Simulation summary

We ran r2SCAN meta-GGA on Ge13Si18P (Pm) and found that its Ge 4s contribution to N(E$_F$) in states per eV per Ge atom is 0.024, its Ge 4p contribution to N(E$_F$) in states per eV per Ge atom is 0.040, its Si 3p contribution to N(E$_F$) in states per eV per Si atom is 0.060 and its P 3p contribution to N(E$_F$) in states per eV per P atom is 0.16.
We ran r2SCAN meta-GGA on MgZn2F6 (P-31m) (at 300 K) and found that its κ$_L$ along a in a single 100 nm grain is 4.6 W/(m K), its single-grain lattice thermal conductivity κ$_l$ (b axis, 100 nm grain) is 4.6 W/(m K) and its c-axis κ$_{ph}$ within one 100 nm crystallite is 4.5 W/(m K).
When the Ta-V-Pd compound Ta$_6$VPd (I4/mmm) is calculated with r2SCAN meta-GGA, the elastic stiffness constant C$_{11}$ is 291 GPa, the elastic stiffness constant C$_{12}$ is 128 GPa, the elastic stiffness constant C$_{13}$ is 172 GPa, the elastic stiffness constant C$_{33}$ is 268 GPa, the elastic stiffness constant C$_{44}$ is 77.1 GPa and the elastic stiffness constant C$_{66}$ is 65.6 GPa.
When NaNbSe2 (P63/mmc) is calculated with r²SCAN+rVV10, the mass per unit volume is 5.64 g/cm3, the ΔE vs. competing phases is -41 meV/atom and the cohesive energy of the solid is 4.53 eV/atom.
When the Mg-Rh-Sn compound Mg$_3$Rh$_2$Sn$_2$ (R$\bar{3}$m) is calculated with r2SCAN meta-GGA, the average atomic basin volume of magnesium from Bader analysis is 6.4 Å3, the average atomic basin volume of rhodium from Bader analysis is 29.5 Å3 and the average atomic basin volume of tin from Bader analysis is 25.7 Å3.
When Ba7Ti2Nb4O21 (R-3m) is calculated with r²SCAN + SOC, the VB spin splitting is 0.00 meV, the α (VB spin splitting) is 0.00 eV Å, the conduction-band split-off energy is 0.075 eV, the conduction-band spin splitting Δ$_c$ is 0.00 meV and the CB spin-splitting coefficient α is 0.00 eV Å.
When the Ca-Sc-Pt compound CaScPt (Pnma) is calculated with r2SCAN meta-GGA, the Sc 3d PDOS per atom integrated over occupied states is 1.9, the scandium 3d band centre (filled states only, Fermi level at zero) is -2.08 eV, the Pt 5d PDOS per atom integrated over occupied states is 9.2 and the platinum 5d band centre (filled states only, Fermi level at zero) is -3.58 eV.
When Ta2ReS6 (Cm) is calculated with rVV10, the formation enthalpy is -1.05 eV/atom.
When SrLa$_2$Ta$_2$N$_6$ (strontium lanthanum tantalum nitride) (I4/mmm) is calculated with GW (G0W0@r²SCAN), the quasiparticle residue at the top of the valence band is 0.74 and the quasiparticle weight at the conduction band minimum is 0.79.
When ZnBeTe2 (P-4m2) (at 600 K) is calculated with r²SCAN+rVV10, the lattice component of thermal conductivity (κ$_l$) is 9.4 W/(m K), the phonon thermal conductivity of the isotopically pure crystal is 9.7 W/(m K), the polycrystalline lattice thermal conductivity (100 nm grain size) is 5.4 W/(m K), the lattice heat diffusivity is 5.8 mm²/s, the C$_V$ per unit volume is 1.60 MJ/(m³ K) and the heat-capacity-weighted phonon–phonon linewidth in per cent of frequency is 1.5.
We ran r2SCAN meta-GGA on the Mn-Ni-Ga compound MnNi$_{14}$Ga (Amm2) and found that its Mn 3d contribution to N(E$_F$) in states per eV per Mn atom is 0.25, its Ni 3d contribution to N(E$_F$) in states per eV per Ni atom is 1.01, its Ga 4s contribution to N(E$_F$) in states per eV per Ga atom is 0.089 and its Ga 4p contribution to N(E$_F$) in states per eV per Ga atom is 0.23.
When the Ca-Bi compound Ca$_2$Bi$_3$ (Immm) is calculated with r²SCAN+rVV10, the 400–700 nm absorption cross section per volume of a sphere in water in the small-particle limit is 11 μm²/μm³ and the 700–1350 nm absorption cross section per volume of a sphere in water in the small-particle limit is 3.1 μm²/μm³.
When LaRh$_3$GaB (lanthanum rhodium gallium boride) (Cmcm) is calculated with r2SCAN meta-GGA, the magnitude of C$_Q$(Ga) is 38.2 MHz, the highest nuclear quadrupole resonance frequency of gallium is 19.1 MHz, the V$_{zz}$ at the B nucleus is 0.83 ×10²¹ V/m², the B quadrupolar asymmetry parameter η$_Q$ is 0.09, the magnitude of C$_Q$(B) is 0.814 MHz and the highest nuclear quadrupole resonance frequency of boron is 0.408 MHz.
When interstitial H in Sr3Pb2SnTe6 (C2/m) is calculated with the study of a defect (r²SCAN, against HSE06's band edges), the defect formation enthalpy at mid-gap E$_F$ under the growth conditions most favourable to the defect is 1.68 eV.
As measured, unstrained Ta (Im-3m) has a band gap of 0 eV (a metal, no gap). When Ta (elemental tantalum) (Im$\bar{3}$m) (-1.5% biaxial (111) strain at constant perpendicular cell length) is calculated with DFT-LDA, the calculated bandgap is 0.00 eV.
When La2Cu4Ga3Al (P-4m2) is calculated with r2SCAN meta-GGA, the hyperbolic spectral bandwidth Δ(ħω) is 0.00 eV and the interband ε$_2$ averaged over 800–2500 nm is 33.
We ran r²SCAN+rVV10 on SiO$_2$ (001) (I$\bar{4}$2d) on AlGaN$_2$ (010) (Pmc2$_1$) [wurtzite (10-10)] and found that its interface separation energy is 1.65 J m⁻², its minimum atom–atom distance between film and substrate is 1.73 Å and its interface dipole is 1.34 eV.
We ran GLLB-SC on fluoborite (Mg$_3$(BO$_3$)F$_3$) and found that its calculated difference between the direct and fundamental band gaps (GLLB-SC) is 0.02 eV.
We ran r²SCAN with HSE06 band edges on Cd in contact with BeTe (001) (remark: this method failed a lab check: a barrier's change between two contacts on one III–V crystal; this method failed a lab check: a barrier's change between two nitrides or other such compounds on Si or Ge) and found that its n-type Schottky barrier height is 1.95 eV and its p-type Schottky barrier height is 0.46 eV.
We ran r2SCAN meta-GGA on BaCa2Rh (Cmcm) and found that its formation enthalpy is -0.24 eV/atom.
We ran r²SCAN+U+rVV10 on MoBr$_2$Cl$_2$ (C2/m) and found that its average atomic basin volume of molybdenum from Bader analysis is 13.3 Å3, its average atomic basin volume of bromine from Bader analysis is 31.0 Å3 and its average atomic basin volume of chlorine from Bader analysis is 29.3 Å3.
We ran r2SCAN meta-GGA on Sr$_2$As$_2$O$_7$ (strontium diarsenate) (C2/m) and found that its shear elastic modulus is 27 GPa and its Young's modulus (Y) is 73 GPa.
When Ga$_2$O$_3$ (0001) (R$\bar{3}$c) on TiAl (101) (P4/mmm) is calculated with r²SCAN+rVV10 (remark: this method missed its lab check), the out-of-plane static permittivity of the film's bulk crystal is 17.9 and the bulk high-frequency dielectric constant of the film material along the film normal is 3.95.
When CsBa$_2$ReO$_6$ (cesium barium rhenium oxide) (R$\bar{3}$) is calculated with r2SCAN meta-GGA, the energy above the convex hull is 65 meV/atom, the cohesive energy of the solid is 5.31 eV/atom, the mass per unit volume is 6.21 g/cm3 and the E$_{form}$ (SOC) is -2.373 eV/atom.
When Dy$_3$Ga$_5$O$_{12}$ (DyGG) (Ia$\bar{3}$d) is calculated with r2SCAN meta-GGA, the V$_{zz}$ at the O nucleus is 5.92 ×10²¹ V/m², the O quadrupolar asymmetry parameter η$_Q$ is 0.65, the magnitude of C$_Q$(O) is 3.67 MHz and the highest nuclear quadrupole resonance frequency of oxygen is 1.03 MHz.
When Cs6Po2Se (Immm) is calculated with r²SCAN+rVV10 shifted to the HSE06 gap, the n$_a$(589 nm) is 2.11, the n (E ∥ b, λ = 589 nm) is 2.12 and the real part of the refractive index for E ∥ c at 589 nm is 2.11.
When TeSO$_5$ (P$\bar{1}$) is calculated with G0W0 with the Bethe-Salpeter equation (from r²SCAN), the calculated G0W0+BSE optical gap is 4.88 eV, the lowest zero-momentum exciton energy E$_X$ (G0W0/BSE) is 4.89 eV and the calculated exciton binding energy included in the optical gap is 0.96 eV.
We ran r²SCAN+rVV10 with HSE06 band edges on In substituting for Cd in ordered Cd$_{0.75}$Zn$_{0.25}$Te (P$\bar{4}$3m) and found that its (+/0) CTL above the VBM is 1.70 eV and its (+/0) CTL below the CBM is 0.01 eV.
We ran r²SCAN + SOC on BiAsTe3 (P21/m) (remark: The undoped crystal's own electrons and holes change the coefficient by 10 μV/K or more up to 10¹⁸ per cm³ at 300 K, up to 10²⁰ at 600 K and up to 10²⁰ at 900 K, and the second set's often at heavier doping and lower temperature too. Those values, of which some even have their sign reversed, hang on the gap, and on giving electrons and holes the same relaxation time. r2SCAN usually makes a gap too narrow. HSE06 gives these bands a gap of 0.40 eV) and found that its thermopower S at 300 K (undoped, direction of third-highest electrical conductivity) is -249 uV/K, its thermopower S at 600 K (undoped, direction of third-highest electrical conductivity) is -26 uV/K and its thermopower S at 900 K (undoped, direction of third-highest electrical conductivity) is 20 uV/K.
We ran the study of a defect in HSE06 (with r²SCAN+rVV10's lattice and size correction) on Cl substituting for S in P$_4$S$_6$ (tetraphosphorus hexasulfide) (P2$_1$/c) and found that its E$_A$ − E$_{VBM}$ of the defect (HSE06) is 1.47 eV, its deepest defect level from the nearest band edge (HSE06) is 1.47 eV and its dopant donor ionisation energy from the conduction-band edge calculated with HSE06 is 1.60 eV.
When LiCoRuF$_6$ (lithium cobalt ruthenium fluoride) (P$\bar{3}$1c) is calculated with r²SCAN+U, the electron m* (∥ c) is 7.1 m0.
We ran r²SCAN + SOC on NaSrYH$_6$ (sodium strontium yttrium hydride) (P3) and found that its E$_g$ (r2SCAN+SOC) is 3.51 eV.